First-principles data

DFT (r2SCAN) gives Cs2NaAsBr5Cl (#107) an atomic volume of 33.5 Å³/atom. DFT-PBEsol gives Mg5Zr4 (#139) an atomic volume of 22.2 Å³/atom. TPSS predicts that CaCdMgSi2 (#119) has an atomic volume of 21.4 Å³/atom. AM05 predicts that Zr2BiAs (#166) has an atomic volume of 22.9 Å³/atom. r2SCAN+rVV10 gives WPtCu (#129) an atomic volume of 14.0 Å³/atom. r2SCAN+rVV10 predicts that CsRbNa2TiO4 (#46) has an atomic volume of 18.0 Å³/atom. r2SCAN+rVV10 predicts that Er2YbSe4 (Pnma) has an atomic volume of 25.4 Å³/atom. DFT (r2SCAN) gives K2AcNp3O12 (R-3m) an atomic volume of 17.3 Å³/atom. In experiments on C5H4N2O3S2 (P-1), the volume is 11.38 Å³/atom (293 K, diffraction). HSE06+D3 predicts that C5H4N2O3S2 (#2) has an atomic volume of 11.2 Å³/atom. WC predicts that ordered Hf1.5Ti1.5In (#21) has an atomic volume of 19.4 Å³/atom. DFT (r2SCAN) gives SrScPt2In (#119) an atomic volume of 22.9 Å³/atom. DFT (r2SCAN) gives MnAlSi (#62) an atomic volume of 11.8 Å³/atom. DFT-PBEsol gives Mo2WGa3O12 (#12) an atomic volume of 10.6 Å³/atom. DFT-PBEsol gives Nb4Fe7Sn (#164) an atomic volume of 13.4 Å³/atom. DFT (r2SCAN) predicts that KBeMnS3 (#63) has an atomic volume of 20.4 Å³/atom. DFT (r2SCAN) gives Ti4Nb3 (P21/m) an atomic volume of 17.6 Å³/atom. hybrid DFT (HSE06) predicts that BiGaO3 (#8) has an atomic volume of 13.2 Å³/atom. In the lab, FeSc2S4 (Fd-3m) shows a volume of 20.82 Å³/atom (diffraction). DFT (r2SCAN) gives FeSc2S4 (Fd-3m) an atomic volume of 20.7 Å³/atom. DFT (r2SCAN) predicts that Ba3Zn8Ga3 (#12) has an atomic volume of 22.5 Å³/atom. DFT-PBEsol gives Ba3Y4O9 (#146) (under biaxial strain of -2.4% in the (0001) plane) an atomic volume of 16.1 Å³/atom. rVV10 predicts that La2OS2 (#129) has an atomic volume of 24.6 Å³/atom. DFT (r2SCAN) gives La3Cu2Zn (#65) an atomic volume of 24.9 Å³/atom. DFT (r2SCAN) predicts that ordered ScHf0.5Ti0.5Sn (#115) has an atomic volume of 22.5 Å³/atom. DFT (r2SCAN) gives BaLaCu10 (#47) an atomic volume of 16.1 Å³/atom.